First-principles data

At the r²SCAN level, NaCd2Zn2P3 (R-3m) shows a largest phonon frequency in the Brillouin zone of 350 cm⁻¹, a highest Γ-point LO phonon wavenumber of 350 cm⁻¹, a centroid of the phonon DOS of 169 cm⁻¹, a Debye temp. (from avg. phonon frequency) of 325 K, a max. phononic bandgap width of 12 cm⁻¹ and a zero-point energy (ZPE) of 31.5 meV per atom.
At the r²SCAN level, cubic Hf1 Mo1 Pd1 Zr1 (F4̄3m) shows a mean Bader charge on hafnium atoms of 1.30 e, a mean Bader charge on zirconium atoms of 1.37 e, a mean Bader charge on molybdenum atoms of -1.15 e and a mean Bader charge on palladium atoms of -1.51 e.
According to r2SCAN+U, monoclinic Ca2 Mn3 O8 (C2/m) has a convex hull distance ΔE_hull of 0.0 meV per atom and a calculated density of 4.13 g/cm^3.
According to r2SCAN+rVV10, IrClF4 (P21) has an energy offset ΔE to the next same-spin valence band of 0.31 eV.
At the PBEsol+SOC level, monoclinic Pt1 Te4 V1 (P2/m) shows a net magnetization of 0.27 μB per atom.
At the r²SCAN level, orthorhombic B2 Co1 W2 (Immm) shows a mean atomic volume of 10.2 Å^3/atom. Measurements on B2 Co1 W2 (Immm) find a volume of 10.26 Å³/atom (diffraction).
At the r²SCAN level, monoclinic B2 Pd5 (C2/c) (at T = 300 K) shows a cutoff frequency for 50% of the phonon heat transport of 60 cm⁻¹ and a cutoff frequency for 90% of the phonon heat transport of 154 cm⁻¹.
At the HSE level, Cu2InAuSn2 (P-4m2) shows a lowest ω_opt(Γ) (< 0 if imaginary) of 50.55 cm⁻¹.
At the GGA-PBEsol level, trigonal Al4 As1 B2 P5 (P3m1) shows a lowest ω_opt(Γ) (< 0 if imaginary) of 55.39 cm⁻¹.
According to r²SCAN, tetragonal N2 Pb1 Th2 (I4/mmm) has a L* of 57, a colour parameter a* of -4, a CIE b* of -21 and a CIELAB chroma C* of 21.
At the r2SCAN with HSE06 band edges level, the oxygen vacancy (Vac_O) in brannerite-type zinc metavanadate (4i Wyckoff site with reduced coordinates (0.31, 0, 0.43)) (remark: further charges may be stable) shows a zero-phonon energy for hole capture at a centre of charge +1 of 2.25 eV, a structural relaxation energy after a defect of charge +1 captures a hole of 0.50 eV, a mean phonon energy of the q → q + 1 hole-capture transition with q = +1 of 91 meV, a lower bound on the Huang–Rhys factor S for hole capture in charge state +1 of 5.6, a classical hole capture barrier (q = +1) of 1.52 eV and a free-to-bound emission peak (radiative hole capture, initial q = +1) of 1.75 eV.
At the r²SCAN level, orthorhombic Ce₂CmN₃ (Immm) shows a plasma frequency ωp of 1.62 eV, an RMS Fermi velocity of 1.69 ×10⁵ m/s, a ρ·λ of 41.2 ×10⁻¹⁶ Ω m², a minimum unscreened plasma frequency of 1.08 eV, a maximum plasma energy ħω_p of 1.90 eV and a ρ0λ along the best axis of 30.9 ×10⁻¹⁶ Ω m².
At the r2SCAN+rVV10 with HSE06 band edges level, substitutional magnesium on the aluminum site (Mg_Al) in rhombohedral Al4 Cd1 S1 Sb4 (R3m) (3a position with (x, y, z) = (0, 0, 0.39)) (remark: further charges may be stable) shows a no. of unpaired electrons for defect charge 0 of 1 and a no. of unpaired electrons for defect charge -1 of 0.00.
According to GGA-PBEsol, tetragonal Be18 Co2 Sc1 Si4 Ti1 (I4/mcm) has a calculated density of 3.24 g/cm^3, an energy relative to competing phases of 59 meV per atom and a total DOS at the Fermi energy of 0.22 per eV per atom.
According to r2SCAN+U, rhombohedral F6 K2 Na1 V1 (R3̄m) has a mean atomic volume of 14.3 Å^3/atom.
At the r2SCAN+U level, Sr3CoInO6 (R-3c) shows a mean atomic volume of 13.3 Å^3/atom.
At the DD-RSH-CAM level, substitutional nitrogen on the oxygen site (N_O) in huntite-type neodymium gallium borate (9e Wyckoff site, (x, y, z) = (0.59, 0, 0.5)) (remark: 4f levels left out) shows an acceptor ionization energy (0/-1) of 3.76 eV and a (0/-1) thermodynamic transition level below the conduction band edge of 4.77 eV.
According to SevenNet-0 (machine-learned potential), Sn5S2Te3 (Cm) (+1% biaxial strain in the (001) plane) (remark: doubtful: it relaxed to a cell whose proportions differ from the given one's by over 8%; without LO-TO splitting) has a maximum zone-center phonon frequency (no LO-TO splitting) of 177 cm⁻¹.
At the r²SCAN level, monoclinic Ge1 O12 Pb2 Se4 (P2₁/c) shows a √⟨u²⟩ per Cartesian component for Pb at 0 K of 0.037 Å, a √⟨u²⟩ per Cartesian component for Ge at 0 K of 0.036 Å, a √⟨u²⟩ per Cartesian component for Se at 0 K of 0.039 Å and a √⟨u²⟩ per Cartesian component for O at 0 K of 0.062 Å.
According to r²SCAN, Ba2Zn6In (P-3m1) has a Ba 5p electron count per atom (filled states) of 6.0, a barium 5p band centre (filled states only, Fermi level at zero) of -13.72 eV, a Zn 3d electron count per atom (filled states) of 10, a zinc 3d band centre (filled states only, Fermi level at zero) of -7.40 eV, an In 5s electron count per atom (filled states) of 1.6 and an indium 5s band centre (filled states only, Fermi level at zero) of -5.26 eV.
At the GGA-PBEsol level, hexagonal Cu1 Na1 Se1 (P6₃/mmc) shows a C44 of 13.81 GPa and a longitudinal sound speed in the polycrystalline material of 4.002 km s⁻¹.
According to MACE-MPA-0 (machine-learned potential), monoclinic Cl1 H1 K2 O1 (P2₁/m) ([001] axis strained uniaxially by -1%) has a mean atomic volume of 21.9 Å^3/atom.
At the r2SCAN+rVV10 level, amorphous La₂O₃-ZrO₂-Al₂O₃-HfO₂ (molar ratio 20.5:39.7:16.4:23.3) (remark: a learned potential made the glass) shows a cv (harmonic, 500 K) of 0.459 kJ/(kg K) and a cv (harmonic, 600 K) of 0.474 kJ/(kg K).
At the r2SCAN+rVV10 level, monoclinic Ba2 Ca1 Sr1 Te4 (P2/m) shows a u_rms(Ba) along a at 298 K of 0.110 Å, a b-axis RMS displacement of Ba at 298 K of 0.108 Å, an rms displacement of Ba along c at 298 K of 0.113 Å, a u_rms(Sr) along a at 298 K of 0.112 Å, a b-axis RMS displacement of Sr at 298 K of 0.108 Å and an rms displacement of Sr along c at 298 K of 0.108 Å.
According to r²SCAN, KPb2OsO6 (P21/c) has a DOS at EF with SOC of 0.18 per eV per atom.
According to r²SCAN, K6CdF8 (Fm-3m) has a NN Cd–F separation of 2.25 Å and a NN K–F separation of 2.64 Å.
At the r²SCAN level, the (01-12) surface of Sr2Zr7O16 (R-3) (ending in O over O, O, Zr and Sr) shows a surface energy of 1.68 J m⁻².
According to r²SCAN, orthorhombic Ag2 Al3 Hf1 Ir1 Zr2 (Amm2) has a C11 of 189 GPa, a C12 of 119 GPa, a C13 of 108 GPa, a C22 of 191 GPa, a C23 of 97.6 GPa and a C33 of 196 GPa.
According to r2SCAN+SOC, monoclinic Ag3 F7 Ge1 (Cm) (remark: The undoped crystal's own electrons and holes change the coefficient by 10 μV/K or more up to 10¹⁹ per cm³ at 900 K, and the second set's often at heavier doping and lower temperature too. Those values hang on the gap, and on giving electrons and holes the same relaxation time. r2SCAN usually makes a gap too narrow. HSE06 gives these bands a gap of 2.51 eV; The holes are so heavy that they may hop rather than move in bands, which the calculation assumes) has a Seebeck coefficient S (undoped, DOS scattering, 900 K) of -656 uV/K.
At the TM level, D022 vanadium trialuminide (under +6.75% shear between [100] and [001]) shows an electronic DOS in a window of about ±0.2 eV centered on the Fermi energy of 0.236 states/eV per atom, a mean magnitude of the group velocity on the Fermi surface of 2.005 10⁵ m/s, a ΔE vs. the undeformed cell of 23.40 meV per atom and a shear stress τ of 7.817 GPa.
At the HSE level, Nb5W (C2/m) shows a theoretical bandgap energy of 0.00 eV.
According to r²SCAN, orthorhombic Cl1 O4 Y3 (Cmcm) (at T = 300 K) has a lattice contribution to the thermal conductivity of 4.4 W/mK, an isotopically pure κph of 4.5 W/mK, a lattice thermal conductivity at a grain size of 100 nm of 3.6 W/mK, a lattice thermal diffusivity of 2.2 mm²/s, a volumetric heat capacity at constant volume of 2.01 MJ/(m³ K) and a heat-capacity-weighted anharmonic phonon linewidth as a percentage of frequency of 2.7.